[r2SCAN meta-GGA] NbO2 (niobium(IV) oxide) (Pbca): ΔHf = -2.74 eV per atom; vs lab value: NbO2 (I41/a): formation enthalpy -2.751 eV/atom (298 K)
[PET-OMAD-S (machine-learned potential)] Cu4Se5Si2Te (P1): ΔHf = -0.22 eV per atom
[rev-vdW-DF2] SiS2 (silicon(IV) sulfide) (P21/c): ΔHf = -0.67 eV per atom; vs lab value: SiS2 (Ibam): formation enthalpy -250 kJ/mol (298 K, thermochemical tables)
[r2SCAN meta-GGA] Au3Pd3Sc (R-3): ΔHf = -0.50 eV per atom
[r2SCAN meta-GGA] Ag2BGaO4 (P-3): ΔHf = -1.47 eV per atom
[DFT (PBEsol)] B3In3PSb5 (Pmm2): ΔHf = 0.62 eV per atom
[PBEsol+D3] AgC2Rb (P42/mmc): ΔHf = 0.51 eV per atom
[r2SCAN meta-GGA] As3Ca (P-1): ΔHf = -0.68 eV per atom
[WC] AgAl5Se8 (P-42m): ΔHf = -0.77 eV per atom
[r²SCAN+rVV10] GaMoNbO7 (R3): ΔHf = -2.33 eV per atom
[r2SCAN meta-GGA] pyrochlore yttrium digermanate (Fd-3m): ΔHf = -2.85 eV per atom
[r2SCAN meta-GGA] IrW7 (C2/m): ΔHf = 0.07 eV per atom